Calculations on TiAlN2 (001) [rock salt (100)] deposited on body-centered cubic W (100) with r2SCAN+rVV10 yield a work of separation (WoS) of 4.13 J/m2, a shortest interatomic distance across the interface of 2.33 Å and a Φ(TiAlN2) − Φ(W) of -2.71 eV.

Calculations on Al2S2ClBr in Cm (-1.2% biaxial strain in the (010) plane) with HISS yield a calculated band gap of 5.01 eV.

Calculations on W on Ta's site in NaTa3O8 in Ibam (site 8j at 0.24 0.26 0) with DD-RSH-CAM yield a (1+/0) charge transition level above the VBM of 3.59 eV and a donor ionization energy (1+/0) of 1.63 eV.

Calculations on IrTiO4 in Cmmm with r²SCAN yield a magnetic moment per atom of 0.00 μ_B/atom.

With r²SCAN, we obtain for Al2Ir2MnHf2Mg in P-4m2 an average Bader charge of Mg of 1.55 e, an average Bader charge of Hf of 1.42 e, an average Bader charge of Mn of 0.15 e, an average Bader charge of Ir of -3.54 e and an average Bader charge of Al of 1.27 e.

In the lab, As2S5 (amorphous) shows an optical gap of 2.2 eV (optical absorption edge). Calculations on As2S5 in Fdd2 with HSE yield a calculated E_g^dir of 3.10 eV and a calculated band gap including spin-orbit coupling of 2.98 eV.

Calculations on Ag3PdCa3 in C2/m with r²SCAN yield a resistivity–mean free path product along the worst axis of 25.8 ×10⁻¹⁶ Ω m².

With r²SCAN, we obtain for CrV3Ta2 in R-3m a color coordinate L* of 83, a color coordinate a* of 0.00, a b* (CIELAB color) of -1 and a chroma (C*_ab) of 1.

With r2SCAN+U, we obtain for HgV4Cl8 in C2/m a magnetic moment per atom of 0.00 μ_B/atom.

Calculations on C14H8N2Se3 in Pca2_1 with MS0 yield a hole effective mass m_h* harmonically averaged over directions of 4.392 m0.

With r2SCAN+rVV10, we obtain for Zr0.35Te0.65Ox glass (remark: a learned potential made the glass; this method failed its lab check; its conductivities tend to be low) a κ_AF(600 K) of 0.673 W/(m K).

With r2SCAN with HSE06 band edges, we obtain for a F-for-O substitution in Hf2ON2 in I4/mmm (growth conditions most conducive to defect formation) a formation energy for E_F in the middle of the band gap of 0.13 eV.

Experiment gives Mo0.5W0.5C (hexagonal, P-6m2) a band gap of 0 eV (a metal, no gap). With LDA, we obtain for ordered Mo0.5W0.5C in P6_3/mmc a calculated band gap of 0.00 eV.

With r²SCAN, we obtain for Ru2CaB2 in I4/mmm a main component V_zz of the EFG tensor at Ca of -4.84 ×10²¹ V/m², a calcium electric field gradient (EFG) asymmetry parameter of 0.00, a magnitude of C_Q(Ca) of 4.78 MHz, a highest zero-field quadrupole resonance frequency of the Ca nuclei of 1.02 MHz, a main component V_zz of the EFG tensor at Ru of 16.9 ×10²¹ V/m² and a ruthenium electric field gradient (EFG) asymmetry parameter of 0.00.

With r²SCAN, we obtain for the InNi2Y2 (201) surface in P4/mbm (Ni termination above Y) a surface formation energy of 1.19 J/m2.

With r²SCAN, we obtain for PbBaP2O7 in Pnma (remark: has imaginary modes) an ε_inf of 2.99, a refractive index (RI) of 1.73, a birefringence magnitude of 0.006, a below-bandgap Fresnel reflectance of 0.072, an electronic part of the polarisability (α_el) of 16.5 Å³ per formula unit and a highest longitudinal-optic (LO) polar mode frequency of 1168 cm^-1.

With r²SCAN, we obtain for BaCuTe2O6 in C2/c a root mean square displacement (RMSD) of Te along the crystallographic b axis at 298 K of 0.109 Å, a √⟨u_c²⟩ of Te at 298 K of 0.112 Å, a root mean square displacement (RMSD) of O along the crystallographic b axis at 298 K of 0.134 Å and a √⟨u_c²⟩ of O at 298 K of 0.131 Å.

Calculations on AlInZn3Se6 in R3 with r²SCAN yield a hole effective mass m_h* harmonically averaged over directions of 0.520 m0.

With r²SCAN, we obtain for cristobalite-type BAsO4 (600 K) a phonon thermal conductivity along the a axis of 17 W/(m K), a lattice contribution to the b-axis thermal conductivity of 17 W/(m K) and a lattice part of the thermal conductivity along c of 14 W/(m K).

In experiments on C11H8BrN3O (P-1) at ambient pressure, the volume is 11.07 Å³/atom (298 K, diffraction). Calculations on C11H8BrN3O in P-1 (at 3 GPa) with r2SCAN+D3(BJ) yield an atomic volume of 9.0 Å³ per atom.

Experimentally, Sb2S3 (Pnma) has an electronic permittivity of 7.2 (orthorhombic, in the basal plane). Calculations on stibnite (Sb2S3) with r2SCAN+rVV10 and r2SCAN yield a frequency of the strongest Raman-active phonon of 285 cm^-1, an area percentage of the strongest Raman peak of 16, an absolute Raman efficiency of the dominant peak of 12000 ×10⁻⁹ per cm per sr, a total Raman efficiency S_tot of 79000 ×10⁻⁹ per cm per sr and a Tr(ε_∞)/3 of 11.14.

With r²SCAN, we obtain for Ir2RhCo2 in P-3m1 an average Bader charge of Co of 0.21 e, an average Bader charge of Rh of 0.08 e and an average Bader charge of Ir of -0.25 e.

Calculations on ZnSb2O6 in P42/mnm (at 300 K) with r²SCAN yield a κ_L of 19 W/(m K), a lattice thermal conductivity κ_pure of isotopically pure material of 20 W/(m K), a lattice thermal conductivity at a grain size of 100 nm of 11 W/(m K), a phononic thermal diffusivity of 7.1 mm²/s, a C_V/V of 2.70 MJ/(m³ K) and a heat-capacity-weighted anharmonic phonon linewidth as a percentage of frequency of 1.1.

Calculations on Gd2VO4(AsO4) in I-4m2 with r²SCAN yield a Curie temperature (Tc) of 2.2 K, a mean-field ordering temperature of 3.4 K, a Curie–Weiss temperature of -3.4 K and a width of the magnon spectrum of 0.30 meV.

Calculations on InAu2Y3 in P4/mmm with WC yield a min. optical phonon freq. at Γ (imag. as negative) of 55.16 cm^-1.

Calculations on NiPtBa in Imma with MACE-MPA-0 (machine-learned potential) yield a maximum zone-centre phonon frequency ω_max of the modelled cell of 145.7 cm^-1.

Calculations on BaNi4O8 in R-3m with r2SCAN+U yield a main component V_zz of the EFG tensor at Ba of -36.2 ×10²¹ V/m², a barium electric field gradient (EFG) asymmetry parameter of 0.00, a magnitude of C_Q(Ba) of 206 MHz and a highest zero-field quadrupole resonance frequency of the Ba nuclei of 103 MHz.

Calculations on In6NP3As2 in Pm with MACE-MPA-0+D3(BJ) (machine-learned potential) yield an atomic volume of 24.5 Å³ per atom.

With r2SCAN+U, we obtain for Fe5O7 in Cm an effective mass of electrons of 2.60 m0.

Calculations on CsNaHgTe2 in I-4m2 with r2SCAN+rVV10 yield a 5p-projected electron count per Te site in the occupied bands of 5.0 and an occupied Te 5p band center relative to the valence band maximum of -1.40 eV.

With HSEsol, we obtain for a P-for-S substitution (next to 2 Hf and 1 Sb) in a sheet of HfSbS4 (1 of 24 replaced) a near-Fermi-level density of states (DOS, window half-width ≈ 0.4 eV) of 0.176 states/eV per atom.

With r2SCAN+SOC, we obtain for a neutral native Ga interstitial in Ga2La8Si in P-1 (supercell size: 33 atoms, reference: pure elements) (remark: doubtful: it includes the strain energy of another functional's geometry) a defect formation energy of -0.82 eV.